compound  space group  method  remark  result  observed
(102) BaCdAsF surface  #129  r²SCAN+rVV10  -  surface semilocal electron affinity 2.40 eV; surface semilocal ionisation energy 3.69 eV  -
(0001) hexagonal molybdenum ditelluride surface  -  r²SCAN+rVV10  -  surface semilocal electron affinity 4.07 eV; surface semilocal ionisation energy 4.94 eV  surface ionisation energy = 4.9 eV ((0001) face, photoemission); MoTe2 (P63/mmc): surface electron affinity = 4.14 eV (film, 5.6 nm, UPS valence edge combined with the Tauc gap)
(211) YWB₄ surface  #55  r²SCAN+rVV10  about 0.6 eV less on a face of like energy  surface semilocal electron affinity 4.07 eV  -
(100) ordered Mg₀.₅Cd₀.₅Te surface  #115  r²SCAN+rVV10  -  surface semilocal electron affinity 3.88 eV; surface semilocal ionisation energy 5.85 eV  -
(100) Cs₂Rb₃Na₂Ag₈V₅O₂₀ surface  #23  r²SCAN+rVV10  -  surface semilocal electron affinity 3.44 eV; surface semilocal ionisation energy 5.38 eV  -